anisotropic Eliashberg theory in PBEsol run on InLa2Th (space group #123) finished: superconducting temperature by anisotropic Eliashberg theory = 8.4 K
anisotropic Eliashberg theory in PBEsol run on Ag2GeLi (space group #225) finished: superconducting temperature by anisotropic Eliashberg theory = 0.3 K
anisotropic Eliashberg theory in PBEsol run on BiHgPb2Pd2 (space group #42) finished: superconducting temperature by anisotropic Eliashberg theory = 0.5 K
anisotropic Eliashberg theory in PBEsol run on Al2Pd5Sc (space group #139) finished: superconducting temperature by anisotropic Eliashberg theory = 0.0 K
anisotropic Eliashberg theory in PBEsol run on pyrite copper ditelluride finished: superconducting temperature by anisotropic Eliashberg theory = 1.1 K; vs experiment: superconducting temperature 1.3 K (roughly, by transport and specific heat, on a single crystal)
anisotropic Eliashberg theory in PBEsol run on ZrHg3 (space group Pm-3m) finished: superconducting temperature by anisotropic Eliashberg theory = 1.1 K; vs experiment: superconducting temperature 3.28 K
anisotropic Eliashberg theory in PBEsol run on Ir2GaGe3 (space group P-4m2) finished: superconducting temperature by anisotropic Eliashberg theory = 9.6 K
anisotropic Eliashberg theory in PBEsol run on CI2Zr2 (space group #164) finished: superconducting temperature by anisotropic Eliashberg theory = 0.0 K